## Zr2Si (I4/mmm)
r²SCAN results
plasma frequency: 4.26 eV
rms Fermi velocity: 5.03 ×10⁵ m/s
resistivity times mean free path: 14.1 ×10⁻¹⁶ Ω m²
lowest plasma frequency: 3.65 eV
highest plasma frequency: 4.53 eV
resistivity times mean free path along best axis: 12.7 ×10⁻¹⁶ Ω m²

## Gd3Ni2Hg2 (Cmmm)
r²SCAN results
net moment: 0.0 μB/atom

## NaLi2V3O6 (Cm, #8), keeping the NaLi2Nb3O6 lattice
r²SCAN results
mean distance to the nearest neighbour: 2.084 Å
mean distance from the V site to its 6 nearest neighbours: 2.072 Å

## Zr2Fe3Ge (P6_3/mmc, #194)
r²SCAN results
resistivity times mean free path along worst axis: 27.4 ×10⁻¹⁶ Ω m²
spin polarisation of current: 14 %

## TiTa2Cr (P4/mmm, #123)
r²SCAN results
largest spin moment within a sphere: 0.63 μB

## Hf8C4N3 (C2/m, #12)
r²SCAN results
nearest neighbours (Hf–C): 2.24 Å
nearest neighbours (Hf–N): 2.29 Å

## Hf5CoSn3 (P6_3/mcm, #193)
r²SCAN results
energy of formation: -0.4 eV/atom

## wurtzite-stannite Cu2MgSiSe4
r2SCANh results
volume: 22 Å³/atom
experiment: volume 21.98 Å³/atom (293 K, diffraction)

## In3AlN2As2 (Cm, #8)
r²SCAN results
volume: 20 Å³/atom

## Cu2NbAs2 (P-3m1, #164)
GGA-PBEsol results
lowest optical phonon at the zone centre (negative if imaginary): 95.85 cm⁻¹

## scheelite-type HfSiO4 (I41/a)
r²SCAN results
largest acousto-optic figure of merit for longitudinal sound: 0.57 10⁻¹⁵ s³/kg
largest Brillouin figure n⁷p²/ρv: 12.4 10⁻⁹ m² s/kg
change of the mean refractive index with pressure: -0.39 10⁻³ per GPa
largest stress-optic coefficient: 3.69 per TPa

## Ho2ZrS5 (Pnma, #62)
r²SCAN results
remark: 4f levels left out
energy above hull: 0.0 meV/atom
density: 5.99 g/cm³

## CaTiTeO6 (P312, #149), missing O atom
r2SCAN with HSE06 band edges results
remark: further charges may be stable
emission width at 300 K (electron capture at charge +1): 0.70 eV

## NbPd6Al (P4/mmm, #123)
r²SCAN results
bulk modulus: 198 GPa

## Tl2AgTaS4 (P2_1/c, #14)
r2SCAN+rVV10 results
field gradient Vzz (Ag): -4.44 ×10²¹ V/m²
field gradient's asymmetry (Ag): 0.95
field gradient Vzz (Ta): 7.54 ×10²¹ V/m²
field gradient's asymmetry (Ta): 0.24
quadrupole coupling size (Ta): 578 MHz
highest NQR line (Ta): 123 MHz

## Be2Zn3SSe4 (Cm, #8)
GGA-PBEsol results
shear modulus (Hill average): 37.62 GPa
Young's modulus (Hill average): 96.17 GPa
Poisson's ratio (Hill average): 0.278
longitudinal speed of sound in a polycrystal: 5.039 km/s
transverse speed of sound in a polycrystal: 2.792 km/s